Task: estimate the r²SCAN + spin-orbit coupling result for holes in K2SiP2 (space group Ibam).
Answer: Seebeck coefficient at 300 K (doping 1e+18 per cm³) 573 μV/K, Seebeck coefficient at 300 K (doping 1e+19 per cm³) 376 μV/K, Seebeck coefficient at 300 K (doping 1e+20 per cm³) 194 μV/K and Seebeck coefficient at 300 K (doping 1e+21 per cm³) 62 μV/K

Task: estimate the r²SCAN shifted to the HSE06 gap result for UH₂Te (space group Pmmn).
Answer: computed onset above band gap 0.15 eV, onset of direct absorption at 10 per μm 1.43 eV, direct absorption at 589 nm 16 per μm and efficiency of an ideal solar cell 0.5 μm thick by direct absorption 28.4 %

Q: What does PBEsol give for LaTiNi2Zn (space group I-4m2)?
A: The elastic constant C33 is 145.1 GPa, the elastic constant C44 is 8.40 GPa, the Poisson's ratio (Hill average) is 0.431, the longitudinal speed of sound in a polycrystal is 4.189 km/s, the transverse speed of sound in a polycrystal is 1.457 km/s and the elastic Debye temperature is 192.5 K.

Q: What does r²SCAN give for MgRh4Ir3 (space group C2/m)?
A: The reflectance (450 nm) is 72 %, the reflectance (550 nm) is 77 %, the reflectance (633 nm) is 78 % and the reflectance (650 nm) is 78 %.

Task: estimate the HSE06 result for tantala (space group P2/m).
Answer: computed least direct gap 4.13 eV, computed band gap with spin-orbit coupling 3.89 eV and computed least direct gap with spin-orbit coupling 4.08 eV
When Ta2O5 (Amm2) is measured, the band gap is 4.0 eV (powder, diffuse reflectance). When Ta2O5 (phase not stated) is measured, the band gap is 4.0 eV.

Q: What does r²SCAN give for CaLaCu₄ (space group Immm)?
A: The unscreened plasma energy of free electrons is 4.44 eV, the least unscreened plasma energy over polarisations is 3.59 eV, the lowest plasmon is 7.43 eV, the plasmonic quality −ε1/ε2 at 633 nm is 0.92, the sunlight absorbed by an opaque piece is 35 % and the daylight through a 10 nm film is 41 %.

Q: What does r²SCAN give for BaRh₂Si₂ (space group I4/mmm)?
A: The unscreened plasma energy of free electrons is 3.33 eV, the least unscreened plasma energy over polarisations is 2.93 eV, the lowest plasmon is 12.51 eV, the plasmonic quality −ε1/ε2 at 633 nm is 0.12, the sunlight absorbed by an opaque piece is 50 % and the daylight through a 10 nm film is 37 %.

Q: What does CAM-B3LYP give for Sn₄TiS₄Se₆ (space group P3m1)?
A: The computed band gap is 3.56 eV.

Task: estimate the PBEsol result for the (101) surface of IrPtSn₄ (space group P4/mmm) (slab thickness = 11.1 Å).
Answer: work function 4.31 eV

Task: estimate the r²SCAN+rVV10 with HSE06 band edges result for Te on Se's site in tetradymite-type Sb2Te2Se (space group R-3m) (in the growth that favours it most).
Answer: formation energy with Fermi level at valence band top (charge 0) 0.14 eV

Q: What does r²SCAN give for cementite-type nickel carbide?
A: The unscreened plasma energy of free electrons is 3.19 eV, the least unscreened plasma energy over polarisations is 2.66 eV, the lowest plasmon is 16.73 eV, the plasmonic quality −ε1/ε2 at 633 nm is 0.41, the sunlight absorbed by an opaque piece is 38 % and the daylight through a 10 nm film is 28 %.

Q: What does r²SCAN give for Sc₂CAs (space group P6₃/mmc)?
A: The field gradient Vzz (Sc) is 0.02 ×10²¹ V/m², the field gradient Vzz (C) is 0.13 ×10²¹ V/m², the field gradient's asymmetry (C) is 0.00, the field gradient Vzz (As) is -21.9 ×10²¹ V/m², the field gradient's asymmetry (As) is 0.00 and the quadrupole coupling size (As) is 165 MHz.

Task: estimate the r²SCAN result for Y₄MgZn₂Ga (space group R-3m).
Answer: states at the Fermi level 0.80 per eV per atom

Task: estimate the PBEsol result for germanium carbide (space group P-6m2).
Answer: density of states within about 0.2 eV of the Fermi level 0.373 states/eV per atom, mean Fermi velocity 9.958 10⁵ m/s and energy relative to the R3m structure 1151 meV/atom

Task: estimate the r²SCAN+rVV10 result for a film of I-4 Zr₃Te (110) on P6₃/mmc Zr₂InN (0001).
Answer: work of separation 3.74 J/m², shortest distance across 2.92 Å and contact potential -1.04 eV

Task: estimate the BLYP result for Rb₂MgI₄ (space group I4/mmm) (at the lattice parameters of Cs₂MgI₄) (remark: without LO-TO splitting).
Answer: highest zone-center phonon frequency 160 cm-1